Simulation summary

Task: estimate the AM05 result for O1 S1 Sb1 [I4/mmm] (+1% uniaxial strain along [110]).
Answer: volume 17.6 Å³/atom

Task: estimate the r2SCAN meta-GGA result for WNF [P4/nmm].
Answer: volume 14.3 Å³/atom

Q: What does r2SCAN meta-GGA give for the sodium aluminum selenide NaAlSe2 [I4/mcm]?
A: The volume is 23.1 Å³/atom.
As measured, NaAlSe2 (C2/c) has a volume of 24.88 Å³/atom (diffraction).

Q: What does r2SCAN meta-GGA give for intermetallic Zr5FeRu4 [P4/mmm]?
A: The volume is 17.1 Å³/atom.

Task: estimate the r2SCAN+rVV10 result for Ba2Nd2Mg2H [I-4].
Answer: volume 33.8 Å³/atom

Task: estimate the r2SCAN meta-GGA result for C1 Cs2 F2 O3 Pb2 Te1 [P-6m2].
Answer: volume 23.5 Å³/atom

Task: estimate the r2SCAN meta-GGA result for KBiO3 [Pn-3].
Answer: volume 16.9 Å³/atom

Q: What does r2SCAN meta-GGA give for Ca3V2O8 [R-3m]?
A: The volume is 12.8 Å³/atom.